First-principles data

- C22H30N12O8Zn (P-1): r²SCAN+rVV10 energy above hull 187 meV/atom, cohesive energy 4.71 eV/atom, density 1.69 g/cm³
- MgNbB4 (P6/mmm): DFT (r2SCAN) interband ε2 (0.5 eV) 1.0, interband ε2 (0.75 eV) 3.9, interband ε2 (1 eV) 12, interband ε2 (1.25 eV) 14, interband ε2 (1.5 eV) 15, interband ε2 (2 eV) 17
- Y4Pd3Ge (Pmm2), (011) surface, ending in Pd over Pd, Y, Y and Ge and, on the other side, ending in Y over Y, Pd and Ge: DFT (r2SCAN) mean surface energy 1.51 J/m², mean tensile surface stress averaged over directions 0.8 N/m
- Sc6SbP3S2 (C2/m): DFT (r2SCAN) (remark: metallic, and in good metals electrons carry most of the heat) bulk over shear modulus 1.48, longitudinal sound speed 6.79 km/s, transverse sound speed 4.05 km/s, mean sound speed 4.48 km/s, Debye temperature 495 K, minimum lattice thermal conductivity 1.1 W/(m K)
- diiron arsenide (P4/nmm): optB86b-vdW longitudinal speed of sound 5.02 km/s, transverse speed of sound 2.19 km/s, Debye temperature 314 K; vs observed: Debye temperature 296 K (polycrystal, calorimetric, low-temperature specific heat)
- CaNb2O3(PO4)2(010) surface (C2/c), top layer 2 O, then 2 O: DFT (r2SCAN) outer atoms move out from slab middle (O) -0.06 Å
- VSbTe4 (C2/m): r²SCAN+rVV10 layer net moment 1.51 μB per formula unit, layer thickness between outermost nuclei 3.45 Å, layer strain when freed -0.9 %, layer spacing in the crystal 6.55 Å, shortest contact between layers 3.82 Å
- Sr6AsN (C2/m): CHGNet 0.3.0 (machine-learned potential) lowest optical phonon at the zone centre (negative if imaginary) 36.65 cm⁻¹